When rhombohedral barium nitride (Ba₃N₂) (R-3c) is calculated with r2SCAN meta-GGA, the mean atomic volume is 26 A^3/atom. When monoclinic Zr₂SiSe₆ (P2₁/m) is calculated with r2SCAN+rVV10, the mean atomic volume is 26 A^3/atom. When monoclinic Co₁₉Si₈B₄ (C2) is calculated with r2SCAN meta-GGA, the mean atomic volume is 10 A^3/atom. When cubic K₂NdIO₆ (Fm-3m) is calculated with r2SCAN meta-GGA, the mean atomic volume is 15 A^3/atom. We ran r2SCAN meta-GGA on cubic TaTcIrGa (F-43m) and found that its mean atomic volume is 15 A^3/atom. We ran DFT-LDA on tetragonal MoRh₂Zn (P4/mmm) and found that its mean atomic volume is 13 A^3/atom. When trigonal Sc₂ZrN₃ (P-3m1) is calculated with r2SCAN meta-GGA, the mean atomic volume is 12 A^3/atom. When orthorhombic BaAuInO₄ (Pnna) is calculated with r2SCAN meta-GGA, the mean atomic volume is 16 A^3/atom. When cubic BaSrNb₂O₆ (Fm-3m) (under 7.5 GPa) is calculated with AM05, the mean atomic volume is 13 A^3/atom. We ran r2SCAN+D3(BJ) on C2H6N10O2 (P-1) (at 2 GPa) and found that its mean atomic volume is 8 A^3/atom. Experimentally, C2H6N10O2 (P-1) at ambient pressure has a volume of 8.77 Å³/atom (298 K, diffraction). When BeGeN2 (Pna21) is calculated with r2SCAN meta-GGA, the mean atomic volume is 9 A^3/atom. When Pb4GeSe3Te2 (R3m) is calculated with PET-OMat-S (machine-learned potential), the mean atomic volume is 31 A^3/atom. When orthorhombic Mo₃Mn₆InSi₂ (Immm) is calculated with r2SCAN meta-GGA, the mean atomic volume is 14 A^3/atom. We ran SevenNet-l3i5+D3(BJ) (machine-learned potential) on rhombohedral lanthanum gallate (R-3c) and found that its mean atomic volume is 12 A^3/atom. When LaGaO3 (R-3c) is measured, the volume is 11.91 Å³/atom (diffraction). When Be4Te3O (P-43m) is calculated with r2SCAN-L, the mean atomic volume is 18 A^3/atom. We ran DFT (PBEsol) on V4TiC5 (R-3m) (+1% biaxial strain in the (0001) plane) and found that its mean atomic volume is 9 A^3/atom. When Pa2Pu2S7 (Cm) is calculated with r2SCAN meta-GGA, the mean atomic volume is 22 A^3/atom. We ran MACE-MPA-0+D3(BJ) (machine-learned potential) on rhombohedral In₄Se₃S (R3m) (uniaxial [11-20] strain of -0.5%) and found that its mean atomic volume is 29 A^3/atom. We ran r2SCAN+rVV10 on rhombohedral ScSbSe₃ (R3m) and found that its mean atomic volume is 25 A^3/atom. When Mo2Al3 (I4/mmm) is calculated with DFT-LDA, the mean atomic volume is 15 A^3/atom. When tetragonal CdIn₅Ga₄ (P4/mmm) is calculated with r2SCAN meta-GGA, the mean atomic volume is 23 A^3/atom. We ran r2SCAN meta-GGA on hexagonal CaHg₂O₃ (P6₃/mcm) and found that its mean atomic volume is 17 A^3/atom. We ran r2SCAN meta-GGA on monoclinic K₂BaCaH₆ (P2₁/c) and found that its mean atomic volume is 21 A^3/atom. We ran optB88-vdW on trigonal Mg₂Pd₃Ga (P-3m1) and found that its mean atomic volume is 15 A^3/atom. We ran r2SCAN meta-GGA on trigonal Ba₂Pd (P-3m1) and found that its mean atomic volume is 47 A^3/atom. When AuCO3 (R-3c) is calculated with r2SCAN meta-GGA, the mean atomic volume is 12 A^3/atom. We ran PET-MAD-S 1.6 (machine-learned potential) on rocksalt indium arsenide (Fm-3m) (uniaxial [110] strain of -1.5%) and found that its mean atomic volume is 23 A^3/atom. Experiment gives unstrained InAs (F-43m) a volume of 27.79 Å³/atom (diffraction). We ran r2SCAN+rVV10 on CsTlZn2Cl6 (C2/c) and found that its mean atomic volume is 31 A^3/atom. When Pd5Cu (P4/mmm) is calculated with SevenNet-l3i5 (machine-learned potential), the mean atomic volume is 15 A^3/atom. When tetragonal Au₄Cu₃In (I4/mmm) is calculated with DFT (PBEsol), the mean atomic volume is 15 A^3/atom. We ran SevenNet-0 (machine-learned potential) on orthorhombic tin dioxide (SnO₂) (Pnma) and found that its mean atomic volume is 12 A^3/atom. In the lab, SnO2 (P42/mnm) shows a volume of 11.92 Å³/atom (diffraction). When monoclinic SrSnSe₂ (P2₁/c) is calculated with r2SCAN+rVV10, the mean atomic volume is 29 A^3/atom.